{"formula": "CaSi2 (C12, R-3m, hexagonal axes, Z = 6)", "source": "experimental", "cell volume V [Å³]": 396}
{"formula": "BaPbO3 (Imma, 20 atoms per cell, diffraction)", "source": "experimental", "cell volume V [Å³]": 309}
{"formula": "CdCuF4 (I4/mcm, Z = 4, 293 K, diffraction)", "source": "experimental", "cell volume V [Å³]": 293}
{"formula": "CaF2 (cubic, Fm-3m, 12 atoms per cell)", "source": "experimental", "cell volume V [Å³]": 163}
{"formula": "EuSbAu (P63/mmc, Z = 2, diffraction)", "source": "experimental", "cell volume V [Å³]": 160}
{"formula": "MnHCO3 (P21/c, Z = 12, 120 K, diffraction)", "source": "experimental", "cell volume V [Å³]": 748}
{"formula": "H14PbC6I4N4 (Pnma, Z = 4, 293 K, diffraction)", "source": "experimental", "cell volume V [Å³]": 1720}
{"formula": "MgPSe3 (R-3, hexagonal axes, Z = 6, 295 K, powder X-ray diffraction)", "source": "experimental", "cell volume V [Å³]": 713}
{"formula": "CuGaTe2 (chalcopyrite, I-42d, Z = 4)", "source": "experimental", "cell volume V [Å³]": 428}
{"formula": "C14H4F5S2 (P-1, 50 atoms per cell, 153 K, diffraction)", "source": "experimental", "cell volume V [Å³]": 594}
{"formula": "GaCuO2 (Pna21, Z = 4, 293 K, diffraction)", "source": "experimental", "cell volume V [Å³]": 190}
{"formula": "LiBH3C4NO4F2 (Pnma, 64 atoms per cell, 110 K, diffraction)", "source": "experimental", "cell volume V [Å³]": 738}
{"formula": "RbBiC4S4N4 (P21212, 28 atoms per cell, diffraction)", "source": "experimental", "cell volume V [Å³]": 561}
{"formula": "EuH3Pd (Pm-3m, Z = 1, diffraction)", "source": "experimental", "cell volume V [Å³]": 55}